Compound & Symmetry & Case & Functional & Remark & Result & measured \\
\hline
KNaMgTe2 & Ima2 & - & GGA-PBE & - & mean atomic volume 36 A^3/atom & - \\
platinic oxide (PtO2) & C2/m, #12 & - & HSE06 & - & calculated lowest direct bandgap 2.48 eV & - \\
SnGeS2 & Cm, #8 & -1.5% isotropic strain within the (001) plane & r²SCAN & doubtful: it relaxed to a cell whose proportions differ from the given one's by over 8% & calculated bandgap energy 0.2 eV & - \\
InGaHfS5 & P-3m1 & - & r2SCAN+rVV10, averaged at 300 K & - & average effective mass of holes 2.54 m0 & - \\
TcOCl2·2H2O & C2/m, #12 & - & r2SCAN+rVV10 & - & max. atomic moment 0.37 Bohr magnetons; volume magnetization μ_0M 0.00 T; energy by which FM order is favored over the best competing order -30 meV per magnetic atom & - \\
LiLaCdSb2 & Cmc21 & - & r2SCAN+rVV10 & - & mean atomic volume 27 A^3/atom & - \\
CoNiP & F-43m & double counting: fixed, kelvin: 600 & PBEsol+DMFT at 600 K with a fixed double counting & - & magnetic-ion share of the DMFT DOS at the gap edge where that share is smaller (0 if gapless or if a wide band sets the gap) 0.0 % & - \\
scheelite-type sodium rhenate(VII) & - & - & r²SCAN & - & incompressibility 32 GPa & - \\
rock salt titanium(IV) carbide & - & -1.2% isotropic strain within the (001) plane & MACE-MPA-0 (machine-learned potential) & - & strain energy per atom 6.417 meV per atom; mean in-plane normal stress in the tension-positive convention -8.677 GPa & - \\
OsAl & Pm-3m, #221 & - & r²SCAN & - & calculated bandgap energy 0.0 eV & band gap = 0 eV (a metal, no gap) \\
ZnWN2 & P63mc & temperature: 300 & PET-MAD, anharmonic (SCPH), on a structure that the potential relaxed and DFT didn't & - & lowest static mode wavenumber in the superlattice at room temperature from SCPH using a machine-learned force field 30 cm⁻¹; lowest cell-doubling ω_static (SCPH, 300 K, MLIP) 30 cm⁻¹; SCPH anharmonicity score at room temperature computed with a machine-learned interatomic potential 0.17; MLIP-based SCPH lattice vibrational free energy at room temperature 47.0 meV per atom; lowest temperature of dynamical stability from SCPH with an MLIP 0.0 K & - \\
(P3N3Br2Cl4)(Br2) & Cm, #8 & - & r2SCAN+D4 & - & mass per unit volume 2.71 g cm⁻³; formation energy with respect to competing phases 53 meV per atom & - \\
RuCoAl2 & P4/mmm, #123 & - & GGA-PBE & - & formation energy from the elements -0.6 eV/atom & - \\
PbV2O6 & Pnma & - & HSE06 & - & calculated bandgap energy 3.4 eV & band gap = 2.6 eV \\
cubic trilithium bismuthide & - & - & GW (G0W0 from PBE) & - & calculated bandgap energy 0.8 eV & band gap = 0.7 eV (thermal gap) \\
antimony selenide iodide (SbSeI) & F-43m, #216 & - & r²SCAN & - & mass per unit volume 4.89 g cm⁻³; formation energy with respect to competing phases 20 meV per atom; energy of cohesion 2.45 eV/atom & SbSeI (Pnma): density = 5.8 g/cm³ (single crystal) \\
C15 yttrium dialuminide & - & - & PET-OMAD-S (machine-learned potential) & - & incompressibility 74 GPa & bulk modulus = 80 GPa \\
BeMnSiO4 & I-4, #82 & double counting: following, kelvin: 600 & PBEsol+DMFT at 600 K & - & magnetic-ion share of the DMFT DOS at the gap edge where that share is smaller (0 if gapless or if a wide band sets the gap) 57 %; DMFT lasting moment m averaged over the Mn sites 4.9 Bohr magnetons & - \\
GdMgFeH6 & F-43m, #216 & - & r²SCAN & - & formation energy from the elements -0.4 eV/atom & - \\
Ga2GeO5 & C2/c, #15 & - & r²SCAN & - & mean atomic volume 9 A^3/atom & - \\
wurtzite boron monophosphide & - & at p = 4 GPa & GGA-PBEsol & - & mean atomic volume 11 A^3/atom & BP (F-43m) at ambient pressure: volume = 11.68 Å³/atom (diffraction) \\
Na2CrMnAs2 & Pccm, #49 & - & r²SCAN & - & magnetization M 0.0 Bohr magnetons per atom & - \\
SrSO4 & Pmn21 & - & HSE06 & - & calculated lowest direct bandgap 8.01 eV & - \\
PrMg5Bi4 & P-3m1, #164 & - & r²SCAN & 4f moments left out & magnetization M 0.0 Bohr magnetons per atom & - \\
PtAl2MoO6 & Cmmm, #65 & - & r²SCAN & - & max. atomic moment 0.47 Bohr magnetons; volume magnetization μ_0M 0.00 T; modulus of the electron spin polarization P(E_F) 0.0 % & - \\
B1 baria & - & at p = 3 GPa & PET-OMAD-S (machine-learned potential) & - & polycrystalline shear modulus in the Voigt-Reuss-Hill approximation 40.15 GPa; polycrystalline Young's modulus (Hill) 103.7 GPa; stiffness matrix element C11 157.5 GPa; stiffness matrix element C12 45.17 GPa; stiffness matrix element C44 31.99 GPa; Voigt-Reuss-Hill Poisson ratio ν_VRH 0.291 & BaO (Fm-3m) at ambient pressure: shear modulus = 35.4 GPa, C11 = 126.1 GPa (experimental value quoted from Madelung's handbook), C12 = 48.1 GPa (single crystal, 293 K, ultrasonic), C44 = 35.5 GPa (single crystal, 293 K, ultrasonic), Poisson's ratio = 0.297 (isotropic average of measured elastic constants) \\
Ca6Y2O9 & P-31m & - & r²SCAN & - & formation energy from the elements -3.3 eV/atom & - \\
chalcopyrite CuTlSe2 & - & - & r²SCAN & - & unit-cell edge length a 5.892 Å; c 11.85 Å; mass per unit volume 6.878 g cm⁻³; mean nearest-neighbour (NN) spacing 2.488 Å & a = 5.844, c = 11.65 Å (chalcopyrite, 298 K, low-temperature form), density = 7.11 g/cm³ (chalcopyrite, low-temperature form) \\
CaCu5 & P6/mmm, #191 & - & GGA-PBEsol & - & density of states within about 0.2 eV of the Fermi energy 0.433 states/eV per atom; polycrystalline shear modulus in the Voigt-Reuss-Hill approximation 46.07 GPa; polycrystalline Young's modulus (Hill) 120.7 GPa; stiffness matrix element C11 150.8 GPa; stiffness matrix element C12 72.43 GPa; stiffness matrix element C13 77.78 GPa & - \\
indium monochloride (InCl) & Pnma, #62 & - & r2SCAN+rVV10 & - & formation energy with respect to competing phases 16 meV per atom & - \\
Ti2V2Si3Pd & Pmmm & - & optB86b-vdW & - & density of states within about 0.4 eV of the Fermi energy 0.720 states/eV per atom & - \\
Nb5Pd4P4 & I4/m, #87 & - & r²SCAN & - & mass per unit volume 8.62 g cm⁻³; formation energy with respect to competing phases 18 meV per atom; energy of cohesion 5.60 eV/atom; DOS at the Fermi level 0.41 per eV per atom & - \\